AcLuCl6 in P3 by r²SCAN+rVV10 => average volume per atom 27 Å3/atom
L10 AuCu in P4/mmm by DFT (PBEsol) => average volume per atom 14 Å3/atom; vs measured: volume = 14.39 Å³/atom (diffraction)
CaBa2B6O12 in R-3 by hybrid DFT (HSE06) => average volume per atom 13 Å3/atom; vs measured: volume = 12.48 Å³/atom (diffraction)
ordered Sc0.5Ga0.5N in R3m by r²SCAN+rVV10 => average volume per atom 13 Å3/atom
AlBPSb in P3m1, uniaxially strained by +1.6% along [0001] by DFT (r2SCAN) => average volume per atom 20 Å3/atom
BiTlS2 in R-3m by PET-OMAD-S (machine-learned potential) => average volume per atom 26 Å3/atom; vs measured: volume = 26.59 Å³/atom (295 K, diffraction)
MnSr3AsF5 in R3m by r²SCAN+U => average volume per atom 18 Å3/atom
ScSbO4 in I41md by DFT (r2SCAN) => average volume per atom 12 Å3/atom
AlRh3Y in Pm-3m by MS2 => average volume per atom 18 Å3/atom
CdIBr in P63mc by r²SCAN+rVV10 => average volume per atom 32 Å3/atom
rocksalt ScS by DFT (PBE) => average volume per atom 18 Å3/atom; vs measured: volume = 17.23 Å³/atom (diffraction)
FeSr3BaO5 in Pmmm by r²SCAN+rVV10 => average volume per atom 17 Å3/atom